With at 0 K, r²SCAN+rVV10, we obtain for cesium orthovanadate (Imm2) a maximum clamped Pockels coefficient r^S of 1.71 pm/V, a maximum clamped electro-optic figure of merit n³r of 9.1 pm/V and a highest ratio of constant-strain n³r to relative permittivity along the field of 0.98 pm/V. With r2SCAN, we obtain for HgAgPtPd (I4/mmm) a total magnetic moment per atom of 0.00 Bohr magnetons per atom. Calculations on V3CN (Pnnm) with r2SCAN yield a formation energy per atom of -0.87 eV atom⁻¹. Calculations on a surface with H3C–Si(O)(O)–S–Si–OH dimers under +0.5% strain with VASP (PBE, initial state) yield an O 1s chemical shift of 0.04 eV and a Si(2p) core-electron binding energy shift at the right atom of 0.71 eV. With MACE-MPA-0 (machine-learned potential), we obtain for IrCuAl (P3m1) (at 9 GPa) a lowest ω_opt(Γ) (< 0 if imaginary) of 97.03 cm⁻¹. Calculations on MoWTa (P3m1) with PBEsol yield a mean atomic volume of 16.1 Å³/atom. Calculations on an atomically thin sheet of MoAsF (R3m) (2 layers) with PBE+D3(BJ) yield a cleaving energy of 0.47 J/m². Calculations on Fe2YGdO6 (Pmc2_1) with PBE+U yield a maximum local spin moment of 6.840 μ_B. With HSE06+D3, we obtain for potassium tribromide (R-3m) a total magnetic moment per atom of 0.00 Bohr magnetons per atom. Calculations on SrBaTeF2 (P4/nmm) with r²SCAN+rVV10 yield a density ρ of 5.32 g/cm³, an energy relative to the most stable decomposition products of 34 meV per atom and an E_coh per atom of 5.07 eV atom⁻¹. With PW91, we obtain for the (11-20) facet of HgCd4Te5 (R3m) (6.9 Å film) a theoretical Eg^dir of 1.571 eV. When bulk HgCd4Te5 (alloy, F-43m) is measured, the band gap is 1.05 eV (300 K, optical transmission). With r2SCAN, we obtain for nickel(II) sulfide (R3m) an integrated solar absorptance A_sol of an optically flat surface of 45 %, a daylight transmittance at a film thickness of 200 nm of 0.0 %, a power reflection coefficient at 633 nm of 60 %, a −Re(ε)/Im(ε) at a wavelength of 633 nm of 0.11 and an absolute reflectance anisotropy between polarizations at 633 nm of 8 points.